Simulation summary

Formula & Space group & Case & measured & Theory & Result \\
\hline
MnMgBr4 & P2/m & - & - & r2SCAN+U+rVV10 & in-plane effective electron mass m*e,∥ 1.4 mₑ; electron density-of-states effective mass 5.4 mₑ; 300 K effective density of conduction-band states NC 3.1e+20 per cm³; energy separation to the next conduction band of the same spin 0.47 eV; effective mass of holes 1.7 mₑ; intralayer hole effective mass 1.2 mₑ \\
AlGaMgTeSe3 & P1 & - & - & r2SCAN+rVV10 & bulk modulus B 38 GPa \\
Ag5La & F-43m & - & - & WC & average DOS within approximately ±0.2 eV of the Fermi level 0.569 states/eV per atom \\
CaCu2S2 & P-3m1 & - & - & DFT (r2SCAN) & root-mean-square displacement of Ca along one axis at 298 K 0.089 Å; root-mean-square displacement of Cu along one axis at 298 K 0.127 Å; root-mean-square displacement of S along one axis at 298 K 0.086 Å \\
ceria (CeO2) & Fm-3m & +1% biaxial strain in the (001) plane & unstrained CeO2 (fluorite, Fm-3m): smallest direct gap = 3.37 eV (powder, diffuse reflectance) & DFT-PBEsol & calculated minimum direct band gap 1.989 eV \\
PdAgSe2 & R3m & - & - & DFT (r2SCAN) & Ag 4d partial density of states at the Fermi level per eV per Ag atom 0.085; Pd 4d partial density of states at the Fermi level per eV per Pd atom 0.80; Se 4p partial density of states at the Fermi level per eV per Se atom 0.64 \\
HgSO4 & Pmn21 & - & formation enthalpy = -704.2 kJ/mol (orthorhombic, 298 K) & PET-OMat (a learned potential that was trained on PBE), at its own relaxed structure and not DFT's & ΔHf -1.00 eV per atom \\
C14H14Cl2N2O4Zn & C2/c & - & - & r2SCAN+rVV10 & absolute value of the nuclear quadrupole coupling constant of zinc 5.67 MHz; highest ν_NQR(Zn) 1.66 MHz; Vzz at the Cl nucleus 10.1 ×10²¹ V/m²; η of the EFG at Cl 0.36; absolute value of the nuclear quadrupole coupling constant of chlorine 20.0 MHz; highest ν_NQR(Cl) 10.2 MHz \\